First-principles data

formula; space group; system; functional; remark; result; observed
carbon disulphide (CS2); Pnma; -; r2SCAN+D3(BJ); -; atomic volume 26.0 Å³ per atom; -
AuZnGe; F-43m; -; r2SCAN; -; "average QTAIM atomic volume of Au 23.3 Å3; average QTAIM atomic volume of Zn 14.0 Å3; average QTAIM atomic volume of Ge 18.8 Å3"; -
ZrNiAu; Pnma; neutral Zr vacancy; r2SCAN; -; total magnetic moment change ΔM upon vacancy formation 0.00 μ_B; -
calcite-type gallium borate; -; -; MS2; -; atomic volume 8.6 Å³ per atom; volume = 8.53 Å³/atom (100 K, diffraction)
ZrNbSe2Te2; P2/m; -; HSEsol; -; DOS within ~0.4 eV of EF 0.422 states/eV per atom; -
Sr2CuCrO3S; P4/nmm; -; r2SCAN; -; "root-mean-square displacement of strontium along the c axis at 298 K 0.074 Å; 298 K rms displacement ⟨u_⊥c²⟩^(1/2) of strontium atoms 0.078 Å; root-mean-square displacement of copper along the c axis at 298 K 0.124 Å; 298 K rms displacement ⟨u_⊥c²⟩^(1/2) of copper atoms 0.135 Å; root-mean-square displacement of chromium along the c axis at 298 K 0.071 Å; 298 K rms displacement ⟨u_⊥c²⟩^(1/2) of chromium atoms 0.055 Å"; -
BaNi3FeO8; C2/m; -; r2SCAN+U; -; "modulus of rigidity 43.5 GPa; modulus of elasticity in tension 113 GPa; Poisson ratio 0.30; D_calc 4.58 g cm⁻³; bulk modulus 91.8 GPa; elastic anisotropy index Aᵁ 3.6"; -
Sc6PdGa5; Cmmm; -; r2SCAN; -; maximum ρλ over the transport axes 34.3 ×10⁻¹⁶ Ω m²; -
spinel cadmium thioaluminate; -; -; r2SCAN; -; atomic volume 19.5 Å³ per atom; CdAl2S4 (I-4): volume = 22.82 Å³/atom (diffraction)
SrSe3; Pc; -; r2SCAN+rVV10; -; "average QTAIM atomic volume of Sr 19.6 Å3; average QTAIM atomic volume of Se 31.1 Å3"; -
HgGe2Bi2; Pm; -; r2SCAN+rVV10; -; net magnetic moment μ 0.00 μB per atom; -
CaPd5Sn; P4/mmm; -; r2SCAN; -; formation energy -0.51 eV atom⁻¹; -
Sr4N2Se; Cmcm; -; r2SCAN; -; "N 2p electron count per atom (filled states) 4.8; DOS-weighted average of E − E_VBM over occupied N 2p states -0.65 eV; Se 4p electron count per atom (filled states) 5.4; DOS-weighted average of E − E_VBM over occupied Se 4p states -2.95 eV"; -
Bi25FeO39; P1; -; r2SCAN+U; without LO-TO splitting; highest optical phonon frequency at Γ 647 cm^-1; -
BaCrN2; Cmce; -; r2SCAN; -; "elastic stiffness C44 25.2 GPa; elastic stiffness C55 15.5 GPa; elastic stiffness C66 11.0 GPa"; -
BaRhSi2; Cmcm; -; r2SCAN; -; computed electronic band gap 0.00 eV; -
Sr2EuMoO6; C2/m; -; HSE06; -; computed electronic band gap 0.22 eV; -
RuAsP; Pmn21; p-type transport; r2SCAN with spin–orbit coupling; The undoped crystal's own electrons and holes change the coefficient by 10 μV/K or more up to 10¹⁹ per cm³ at 600 K and up to 10²⁰ at 900 K, and the second set's often at heavier doping and lower temperature too. Those values hang on the gap, and on giving electrons and holes the same relaxation time. r2SCAN usually makes a gap too narrow. HSE06 gives these bands a gap of 0.95 eV; "maximum PF/τ at 300 K 20 ×10¹⁰ W/(m K² s); maximum PF/τ at 600 K 59 ×10¹⁰ W/(m K² s); maximum PF/τ at 900 K 91 ×10¹⁰ W/(m K² s)"; -
CsS2; I-42d; -; r2SCAN+rVV10 shifted to the HSE06 gap; -; "refractive index n (λ → ∞) 1.92; high-frequency dielectric constant ε∞ 3.70; refractive index n (λ = 589 nm) 2.00; optical anisotropy Δn in the long-wavelength limit 0.188; optical birefringence at 589 nm 0.230; Vd 15"; -
Na2AuAs; Cmcm; electrons; r2SCAN with spin–orbit coupling; The undoped crystal's own electrons and holes change the coefficient by 10 μV/K or more up to 10¹⁸ per cm³ at 600 K and up to 10¹⁹ at 900 K, and the second set's often at heavier doping and lower temperature too. Those values hang on the gap, and on giving electrons and holes the same relaxation time. r2SCAN usually makes a gap too narrow. HSE06 gives these bands a gap of 0.69 eV; "Seebeck coefficient S at T = 600 K and doping concentration 1e+18 cm⁻³ -302 uV/K; Seebeck coefficient S at T = 600 K and doping concentration 1e+19 cm⁻³ -289 uV/K; Seebeck coefficient S at T = 600 K and doping concentration 1e+20 cm⁻³ -126 uV/K"; -
B2NP; -; sheet, on the lattice of B2NAs; PBEsol; -; electron affinity (EA) 3.89 eV; -
CsTbZnSe3; Cmcm; -; r2SCAN+rVV10; 4f moments left out; net magnetic moment μ 0.00 μB per atom; -
Dy2ZnS4; Pnma; Li on Zn's site; DD-RSH-CAM; "further charges may be stable; 4f levels left out"; "(−/+) CTL above the VBM 0.56 eV; (−/+) CTL below the CBM 3.29 eV"; -
CaY4Te5; I4/m; -; r2SCAN+rVV10; -; "modulus of rigidity 29.0 GPa; modulus of elasticity in tension 75.5 GPa; Poisson ratio 0.30; D_calc 5.86 g cm⁻³; bulk modulus 63.0 GPa; elastic anisotropy index Aᵁ 3.8"; -
Sr2OPo; P4/nmm; -; PET-MAD-S 1.6 (machine-learned potential); without LO-TO splitting; highest optical phonon frequency at Γ 392 cm^-1; -
Ba2VSi2O8; P4bm; neutral vacancy on the barium sublattice (v_Ba), Ba-rich chemical potentials; r2SCAN+U; -; defect formation enthalpy ΔHf 7.36 eV; -
laurionite-type barium hydroxide chloride; -; -; r2SCAN; -; "elastic stiffness C44 22.1 GPa; elastic stiffness C55 24.8 GPa; elastic stiffness C66 16.7 GPa"; -
InHf3F15; R-3c; -; HSE06; -; "computed lowest direct bandgap 8.55 eV; computed band gap including spin-orbit coupling 8.55 eV; computed minimum direct band gap with spin-orbit coupling 8.55 eV"; -
Nb3W2Mo3; Immm; -; r2SCAN; -; atomic volume 16.5 Å³ per atom; -
RhPt3; I4/mmm; -; r2SCAN; -; "modulus of rigidity 90.2 GPa; modulus of elasticity in tension 242 GPa; Poisson ratio 0.34; D_calc 19.1 g cm⁻³; bulk modulus 253 GPa; elastic anisotropy index Aᵁ 0.48"; RhPt3 (alloy, Fm-3m): Young's modulus = 201.3 GPa (compiled from Darling)
(VxFe1−x)2O3 (x = 0.25); R-3c; configurationally random alloy; r2SCAN+U; -; "D_calc 5.15 g cm⁻³; excess volume relative to Vegard's law 0.0 %"; -
Ag3Pd2Sn; C2; -; r2SCAN; -; DOS within ~0.2 eV of EF 0.324 states/eV per atom; -